Simulation summary

With r²SCAN, we obtain for Na₄CmO₄ (C2/m) a me* at 19° from [101] of 1.9 m_0, a me* at 4° from [101̄] of 9.8 m_0 and a me* along b of 15 m_0.

With r²SCAN, we obtain for Rb₆Cu₂O₅ (Cm) a me* at 11° from [101] of 5.7 m_0, a me* at 9° from [101̄] of 22 m_0 and a me* along b of 34 m_0.

With r²SCAN+rVV10, we obtain for TlSnBrF₂ (P2₁/m) a me* at 6° from [101] of 0.43 m_0, a me* along b of 0.54 m_0 and a me* at 16° from [101̄] of 0.97 m_0.

Calculations on Al(SO₄)(OH) (C2/c) with r²SCAN yield a me* along b of 0.49 m_0, an electron mass 14° off the c-axis of 0.50 m_0 and an electron eff. mass (14° off the (100) normal) of 0.51 m_0.

Calculations on C15H18N4 (P-1) with r²SCAN+rVV10 yield a me* at 9° from [101̄] of 2.1 m_0, a me* at 31° from [11̄0] of 12 m_0 and a me* at 20° from [111] of 25 m_0.

With r²SCAN+rVV10, we obtain for C₉H₂₃N₃Si (P1̄) a me* at 12° from [101̄] of 0.88 m_0, a me* at 15° from [101] of 1.2 m_0 and a me* at 15° from the (010) plane normal of 1.5 m_0.

With r²SCAN+rVV10, we obtain for C₁₁H₅F₄NO (P1̄) an effective mass of electrons at an angle of 7° to the crystallographic a axis of 2.7 m_0, an electron mass 2° off the c-axis of 7.3 m_0 and a me* at 3° from the (010) plane normal of 34 m_0.

Calculations on cadmium diarsenide (CdAs₂) (I4₁22) with r²SCAN+rVV10 yield an effective mass of electrons in the (001) plane of 0.47 m_0 and an effective mass of electrons along the crystallographic c axis of 0.11 m_0. As measured, CdAs2 (I4122) has an electron mass of 0.58 m_e (in the basal plane, cyclotron resonance) and an electron mass of 0.15 m_e (along c, cyclotron resonance).

With r²SCAN+U, we obtain for Na2MnTiF8 (Cmmm) an effective mass of electrons along the crystallographic c axis of 12 m_0.

With r²SCAN+U, we obtain for Bi₂NiGaO₆ (R3) an effective mass of electrons in the (001) plane of 4.2 m_0 and an effective mass of electrons along the crystallographic c axis of 3.8 m_0.

Calculations on FeWO4 (Pbcn) with r²SCAN+U yield a me* along b of 2.3 m_0, an electron m* (∥ a) of 5.0 m_0 and an effective mass of electrons along the crystallographic c axis of 36 m_0.

With r²SCAN+rVV10, we obtain for K₂Pb₃Cl₈ (C2/m) a me* along b of 0.40 m_0, an electron mass 5° off the c-axis of 0.69 m_0 and an electron eff. mass (5° off the (100) normal) of 1.5 m_0.